ScZrFe₄ (F-43m)
functional: r2SCAN
shear modulus: 81 GPa
Young's modulus: 202 GPa

Cs2TlMnCl6 (P4/mmm)
functional: r2SCAN+rVV10
shear modulus: 15 GPa
Young's modulus: 38 GPa

MnCu₅Sn₂ (P4/mmm)
functional: r2SCAN
shear modulus: 24.8 GPa
Young's modulus: 69.5 GPa
Poisson ratio: 0.40
density: 8.75 g/cm³
hydrostatic bulk modulus: 114 GPa
universal anisotropy index: 11

Cs3Mo2O8 (C2/c)
functional: r2SCAN+U
shear modulus: 11 GPa
Young's modulus: 28 GPa

K2S2O5 (P21/m)
functional: r2SCAN
shear modulus: 11.5 GPa
Young's modulus: 29.5 GPa
Poisson ratio: 0.28
density: 2.34 g/cm³
hydrostatic bulk modulus: 20.9 GPa
universal anisotropy index: 1.7
measured: density = 2.3 g/cm³ (298 K)

Sr₃Ga₃Al₈ (Immm)
functional: r2SCAN
shear modulus: 31.3 GPa
Young's modulus: 78.0 GPa
Poisson ratio: 0.25
density: 3.73 g/cm³
hydrostatic bulk modulus: 51.0 GPa
universal anisotropy index: 0.23

SrNi₂F₈ (C2)
functional: r2SCAN+U
shear modulus: 28.4 GPa
Young's modulus: 71.3 GPa
Poisson ratio: 0.25
density: 4.21 g/cm³
hydrostatic bulk modulus: 47.9 GPa
universal anisotropy index: 1.1

Li₅Zn₂Ni₃In₅O₁₅ (Cmcm)
functional: r2SCAN
shear modulus: 68 GPa
Young's modulus: 173 GPa

BiCu6O8 (Fm-3m)
functional: r2SCAN
shear modulus: 42.8 GPa
Young's modulus: 116 GPa
Poisson ratio: 0.36
density: 5.93 g/cm³
hydrostatic bulk modulus: 139 GPa
universal anisotropy index: 0.01

ordered Ta₂.₅Nb₀.₅C₂ (C2/m)
functional: r2SCAN
shear modulus: 151 GPa
Young's modulus: 382 GPa
Poisson ratio: 0.27
density: 13.5 g/cm³
hydrostatic bulk modulus: 273 GPa
universal anisotropy index: 0.24

C40 niobium disilicide (P6₄22)
functional: r2SCAN
shear modulus: 152 GPa
Young's modulus: 357 GPa
Poisson ratio: 0.18
density: 5.67 g/cm³
hydrostatic bulk modulus: 183 GPa
universal anisotropy index: 0.05
measured: shear modulus = 153.2 GPa (single crystal, resonant ultrasound spectroscopy), Young's modulus = 362.8 GPa, Poisson's ratio = 0.18 (295 K, resonant ultrasound), density = 5.652 g/cm³ (CrSi2 type, X-ray), bulk modulus = 191.5 GPa (single crystal, resonant ultrasound spectroscopy)

AgCrF₆ (P-1)
functional: r2SCAN+U+rVV10
shear modulus: 18.6 GPa
Young's modulus: 48.4 GPa
Poisson ratio: 0.30
density: 4.59 g/cm³
hydrostatic bulk modulus: 39.0 GPa
universal anisotropy index: 5.0

CuGaTeS (I212121)
functional: r2SCAN
shear modulus: 31.3 GPa
Young's modulus: 81.2 GPa
Poisson ratio: 0.30
density: 5.35 g/cm³
hydrostatic bulk modulus: 66.4 GPa
universal anisotropy index: 0.76

Cu₅Si (pentacopper silicide) (Cmmm)
functional: r2SCAN
shear modulus: 51.0 GPa
Young's modulus: 139 GPa
Poisson ratio: 0.36
density: 8.29 g/cm³
hydrostatic bulk modulus: 165 GPa
universal anisotropy index: 4.1
measured: Cu5Si (cubic, P4332): density = 7.9 g/cm³

Ti₆C₃O₂N (C2/m)
functional: r2SCAN
shear modulus: 171 GPa
Young's modulus: 419 GPa
Poisson ratio: 0.22
density: 5.15 g/cm³
hydrostatic bulk modulus: 253 GPa
universal anisotropy index: 0.01

Sc2Rh2Zn (C2/c)
functional: r2SCAN
shear modulus: 30.4 GPa
Young's modulus: 83.7 GPa
Poisson ratio: 0.38
density: 6.92 g/cm³
hydrostatic bulk modulus: 112 GPa
universal anisotropy index: 1.3

Bi₃As (R3m)
functional: r2SCAN+rVV10
shear modulus: 17.7 GPa
Young's modulus: 46.2 GPa
Poisson ratio: 0.30
density: 9.21 g/cm³
hydrostatic bulk modulus: 34.8 GPa
universal anisotropy index: 2.5

LiRh3 (Imm2)
functional: r2SCAN
shear modulus: 91.4 GPa
Young's modulus: 238 GPa
Poisson ratio: 0.30
density: 9.91 g/cm³
hydrostatic bulk modulus: 199 GPa
universal anisotropy index: 0.35

CdP₂ (cadmium diphosphide) (P2₁/c)
functional: r2SCAN
shear modulus: 28.3 GPa
Young's modulus: 73.2 GPa
Poisson ratio: 0.30
density: 4.11 g/cm³
hydrostatic bulk modulus: 59.2 GPa
universal anisotropy index: 0.65
measured: CdP2 (tetragonal): density = 4.19 g/cm³

Sc3Ru3BP2 (P-62m)
functional: r2SCAN
shear modulus: 117 GPa
Young's modulus: 290 GPa
Poisson ratio: 0.24
density: 6.69 g/cm³
hydrostatic bulk modulus: 184 GPa
universal anisotropy index: 0.10

RbCuPdF₅ (Pnma)
functional: r2SCAN
shear modulus: 17.9 GPa
Young's modulus: 46.3 GPa
Poisson ratio: 0.29
density: 4.82 g/cm³
hydrostatic bulk modulus: 31.1 GPa
universal anisotropy index: 1.7

Rb₂Se₂ (P-62m)
functional: r2SCAN+rVV10
shear modulus: 7.7 GPa
Young's modulus: 20.0 GPa
Poisson ratio: 0.30
density: 3.58 g/cm³
hydrostatic bulk modulus: 16.3 GPa
universal anisotropy index: 0.48

C₁₈H₂₀N₂NiO₄ (P-1)
functional: r2SCAN+rVV10
shear modulus: 5.0 GPa
Young's modulus: 13.3 GPa
Poisson ratio: 0.33
density: 1.66 g/cm³
hydrostatic bulk modulus: 12.4 GPa
universal anisotropy index: 6.6

RhPtInSb (Pmn2₁)
functional: r2SCAN+rVV10
shear modulus: 43 GPa
Young's modulus: 115 GPa